Simulation summary

TlPbI3 (Cmcm) | r²SCAN | calculated density: 6.23 g/cm³ | E$_{hull}$ (compound itself excluded from the hull): -2 meV atom⁻¹ | cohesive energy (E$_{coh}$): 2.50 eV/atom; vs expt.: density 6.6 g/cm³ (measured density)
Ba2CaCl6 (Immm) | r²SCAN+rVV10 (remark: without LO-TO splitting) | highest phonon wavenumber at q = 0 (without LO–TO splitting): 208 1/cm
ScAuSi (P$\bar{6}$m2) | the RPA on formation and cohesion (on PBEsol's orbitals) | RPA atomization energy per atom: 4.47 eV/atom | energy of formation from the elements within the RPA: -0.74 eV/atom
half-Heusler LuPdSb | LDA | volume per atom: 21.5 Å³ per atom
TaWN2 (P3m1), (11-20) surface, 7.7 Å film | PBEsol | work function: 3.61 eV
ScNHI (Cmcm) | r²SCAN+rVV10 | volume per atom: 19.8 Å³ per atom
Ti$_2$N$_2$ClBr (Pmm2), sheet, 2 ML | r²SCAN+rVV10 | cleavage energy E$_{cl}$: 0.26 J/m^2
CaBe2N2 (P-3m1), compare: structure | RPBE | V$_{RPBE}$: 9.47 Å³ per atom | RPBE enthalpy of formation ΔH$_f$ at 0 K: -0.847 eV/atom; vs expt.: CaBe2N2 (I4/mcm): volume 10.64 Å³/atom (diffraction)
CsCl-type ScRu, ε$_{biax}$ = -0.5% in the (001) plane | LDA | volume per atom: 15.4 Å³ per atom; vs expt.: unstrained ScRu (Pm-3m): volume 16.43 Å³/atom (diffraction)
Ti3AlC2 (P63/mmc) | PBE | volume per atom: 12.8 Å³ per atom
vanadium antimonate (Cmmm) | r²SCAN | calculated density: 5.95 g/cm³ | cohesive energy (E$_{coh}$): 5.15 eV/atom; vs expt.: VSbO4 (P42/mnm): density 5980 kg/m³
HfSiC$_2$ (R3m), uniaxial strain ∥ [0001]: +2% | HSE06@PBE | computed lowest direct bandgap: 2.080 eV
YRh$_2$Pb (Fm$\bar{3}$m) | PBEsol | calculated density: 11.39 g/cm³ | total density of states (TDOS) at E$_F$: 1.26 per eV per atom
ordered Mg$_{0.5}$Zn$_{0.5}$O (P$\bar{6}$m2), ε$_{biax}$ = -3% in the (0001) plane | HSE06@PBE | computed bandgap: 3.34 eV; vs expt.: Mg0.5Zn0.5O (alloy): band gap 4.5 eV (film, metastable solid solution)
TiNiSi (P-62m), compare: structure | PBEsol against the same structure | PBEsol energy above the lower-energy polymorph reported for this attempt: 40 meV atom⁻¹
Rb2K4O3 (C2/m) | r²SCAN | volume per atom: 22.9 Å³ per atom
LaAg (Pm$\bar{3}$m) | PET-MAD-S 1.6 (machine-learned potential) (remark: without LO-TO splitting) | highest phonon wavenumber at q = 0 (without LO–TO splitting): 91 1/cm
ScZrAs$_4$ (Pmn2$_1$) | r²SCAN | calculated density: 6.32 g/cm³ | E$_{hull}$ (compound itself excluded from the hull): 70 meV atom⁻¹ | cohesive energy (E$_{coh}$): 4.47 eV/atom | total density of states (TDOS) at E$_F$: 0.27 per eV per atom
Cu$_3$NbSe$_2$S$_2$ (Cmm2) | HSE06 | volume per atom: 22.5 Å³ per atom
As2S3 (Cc) | vdW-DF-cx | volume per atom: 22.6 Å³ per atom; vs expt.: As2S3 (P21/c): volume 23.38 Å³/atom (diffraction)
Ge$_5$Si (I$\bar{4}$m2) | PET-OMAD-S (machine-learned potential) | G$_{Hill}$: 41.94 GPa | modulus of elasticity (Hill average): 104.5 GPa | second-order elastic constant C$_{11}$: 131.3 GPa | second-order elastic constant C$_{12}$: 26.81 GPa | second-order elastic constant C$_{13}$: 48.32 GPa | second-order elastic constant C$_{33}$: 107.2 GPa
Mn$_2$Ni$_3$Ge (P4/nmm) | r²SCAN | maximum local moment m$_{max}$: 3.79 Bohr magnetons | magnetisation μ$_{0M}$: 1.49 T | abs(P(E$_F$)): 19 % | ferromagnetic stabilization energy relative to the lowest competing magnetic order: 17 meV per magnetic atom
MgCNi3 (Pm-3m), -2.4% biaxial strain in the (001) plane | PW91 | volume per atom: 10.8 Å³ per atom
Sr$_3$SiI$_2$ (Immm) | r²SCAN+rVV10 | calculated density: 4.04 g/cm³ | E$_{hull}$ (compound itself excluded from the hull): 20 meV atom⁻¹ | cohesive energy (E$_{coh}$): 3.51 eV/atom
TaIr (Pm$\bar{3}$m) | r²SCAN | calculated density: 19.05 g/cm³ | E$_{hull}$ (compound itself excluded from the hull): 353 meV atom⁻¹ | cohesive energy (E$_{coh}$): 7.84 eV/atom | total density of states (TDOS) at E$_F$: 1.17 per eV per atom
MgAu$_2$Ga (P6$_3$/mmc) | r²SCAN | E$_{form}$: -0.44 eV/atom
CaBi (Pm$\bar{3}$m) | r²SCAN, from the optical spectrum | conduction-electron plasma energy: 6.76 eV
ThPaPt$_2$ (P2$_1$/c) | PBEsol | magnetic moment per atom: 0.00 μB/atom
InGaSb2 (P4/mmm) | MACE-MPA-0 (machine-learned potential) | bulk elastic modulus: 48 GPa
In$_2$AlN$_2$As (I$\bar{4}$m2) | PET-OMAD-S (machine-learned potential) | lowest zone-center optical phonon frequency (negative if imaginary): 65.68 1/cm
lithium arsenide (P6/mmm), (11$\bar{2}$0) facet, 11.3 Å thick film | r²SCAN+D3(BJ) (remark: doubtful: it includes the strain energy of another functional's geometry) | surface energy per unit area: 0.67 J/m^2
Ba$_2$FeWO$_6$ (P$\bar{6}$m2), double counting: following, kelvin: 600 | PBEsol+DMFT at 600 K, paramagnetic | band gap of the paramagnetic state from DMFT: 1.2 eV | largest PM-state long-lived site magnetic moment along one axis calculated with DMFT: 4.7 Bohr magnetons | largest DMFT instantaneous on-site magnetic moment (z component): 4.73 Bohr magnetons